DFT results

compound  space group  system  functional  remark  result  experimental value
Sr2ScTaO6  P4/mmm  +1.5% [001] uniaxial strain  PBE0  -  calculated direct band gap 3.628 eV  -
Li3VO4  C2/m  lattice parameters set to Li3NbO4 values  DD-RSH-CAM  -  calculated direct band gap 3.437 eV  unstrained Li3VO4 (Pmn21): optical gap 3.87 eV (single crystal, UV-visible transmission edge)
SnB2ZrO6  R-3  -  r2SCAN0  -  calculated direct band gap 5.684 eV  -
PbZnTe2  R3m  +1% biaxial strain in the (0001) plane  GW (G₀W₀@r2SCAN)  -  calculated direct band gap 1.425 eV  -
C6H10N4O  P-1  -  DD-RSH-CAM  -  calculated direct band gap 7.589 eV  -
MgI2  R-3m  nanosheet, number of layers: 1  HISS  -  calculated direct band gap 5.568 eV; hole effective mass m_h* harmonically averaged over directions 0.589 m0  -
C8H10N2  P2_1/c  P = 4 GPa  evGW@r2SCAN  -  calculated direct band gap 9.644 eV  -
C7H5IO2  P2_1  P = 4.5 GPa  HSE06+D3(BJ)  -  calculated direct band gap 2.534 eV; hole effective mass m_h* harmonically averaged over directions 1.087 m0  -
MgCd3SeTe3  Pmm2  +2% [010] uniaxial strain  optPBE-vdW  -  calculated direct band gap 0.738 eV  -
NaIBr  Cm  -  HISS  -  calculated direct band gap 1.964 eV  -
AuGaTe2  P1  under biaxial strain of +1% in the (001) plane  r2SCAN+D3(BJ)-ATM  -  calculated direct band gap 0.973 eV  -
In2Ga3As3Sb2  Imm2  (100) slab, slab thickness = 6.3 Å  DFT (LDA)  -  calculated direct band gap 0.432 eV  -
tetragonal AgInS2  -  -  SCAN  -  calculated direct band gap 0.736 eV  band gap 1.87 eV (tetragonal chalcopyrite)
YCuOSe  P4/nmm  -  DFT-PBEsol  -  calculated direct band gap 1.318 eV  optical gap 2.58 eV (polycrystal, bulk sample)
Na2CuBi  Cmcm  -  HISS  -  calculated direct band gap 1.237 eV; hole effective mass m_h* harmonically averaged over directions 0.401 m0  -
SrGe3Te4  Pm  -  SCAN0  -  calculated direct band gap 1.649 eV; median optical transition energy 3.688 eV  -
C6H11AuCl2S3  P212121  -1% uniaxial strain along [001]  HSE06+D3  -  calculated direct band gap 4.703 eV; hole effective mass m_h* harmonically averaged over directions 4.781 m0  -
LiAlTe2O8  C2/m  -  hybrid DFT (HSE06)  -  calculated direct band gap 3.278 eV  -
Ge2ZnO2Cl2  C2/m  -  hybrid DFT (HSE06)  -  calculated direct band gap 3.587 eV  -
K5PdAgO2  P4/mmm  +1% [001] uniaxial strain  DFT (LDA)  doubtful: the gap is so narrow that the bands may be crossed or inverted  calculated direct band gap 0.102 eV  -
LaSc5O9  Cm  -2.4% [010] uniaxial strain  CAM-B3LYP+SOC  -  calculated direct band gap 8.089 eV  -
LaRhH6  R-3m  -  DFT (r2SCAN)  -  calculated direct band gap 2.713 eV  -
CaHfN2O8  P-3  -  HSE12  -  calculated direct band gap 6.104 eV  -
In2GaAlSb4  R3m  -  B1WC  -  calculated direct band gap 0.506 eV  -